Calculated properties

Crystal	Symmetry	Functional	Volume [Å³ per atom]	lab value
tetragonal Sr2PtH4	I4/mmm	PBEsol	14.1	-
forsterite (Mg2SiO4)	Pnma	r²SCAN	10.3	volume = 10.31 Å³/atom (77 K, diffraction)
FeInIrS5	C2/m	r2SCAN+rVV10	19.4	-
Cs2LiTmBr6	Fm-3m	r2SCAN+rVV10	32.3	-